First-principles data

At the r2SCAN with HSE06 band edges level, Ca on Al's site in Ca2Al2O5 (Fmmm) (site 8g at 0.32 0 0) (remark: further charges may be stable) shows a no. of unpaired electrons for defect charge 0 of 1 and a no. of unpaired electrons for defect charge -1 of 0.00.
At the HSE06 level, the calcium–lanthanum complex (Ca_{Zr}–La_{Zr}) in m-zirconia (remark: the host may rearrange around Ca_Zr–La_Zr(+2); the host may rearrange around Ca_Zr(0); the host may rearrange around La_Zr(+2)) shows a complex binding energy (isolated defects minus complex) for Ca_{Zr}× + La_{Zr}•• ⇌ (Ca_{Zr}-La_{Zr})•• of 0.81 eV.
According to LDA, MgCu2-type GdAl₂ has a unit cell dimension a of 7.754 angstrom. When GdAl2 (Fd-3m) is measured, a = 7.9 Å (powder).
At the r2SCAN+rVV10 level, C7H4Cl2N4 (P21/c) shows an electron occupation of the 3p subshell per chlorine atom of 5.0 and a centroid of the occupied Cl 3p PDOS (E_VBM = 0) of -2.84 eV.
At the r2SCAN level, Zr4FeAg (P4/mcc) shows a ΔEf of -0.01 eV atom⁻¹.
At the r2SCAN level, titanium silicide (Ti₂Si) (P6₃/mmc, hexagonal) shows an ε2^inter(0.5 eV) of 83, an ε2^inter(0.75 eV) of 57, an ε2^inter(1 eV) of 44, an ε2^inter(1.25 eV) of 34, an ε2^inter(1.5 eV) of 28 and an ε2^inter(2 eV) of 21.
According to r2SCAN+rVV10 with HSE06 band edges, F on S's site in PtP2S6 (C2) (site 4c at 0.24 -0.0 0.76) has a no. of unpaired electrons for defect charge +1 of 0.00, a no. of unpaired electrons for defect charge 0 of 1 and a no. of unpaired electrons for defect charge -1 of 0.00.
According to r2SCAN, Cu₂PO₄ (P-1, triclinic) (evaluated at temperature T = 300 K) has an a-axis κph within one 100 nm crystallite of 2.1 W/m·K, an intragrain lattice thermal conductivity along b for a grain size of 100 nm of 0.99 W/m·K and a single-grain lattice thermal conductivity κl (c axis, 100 nm grain) of 1.0 W/m·K.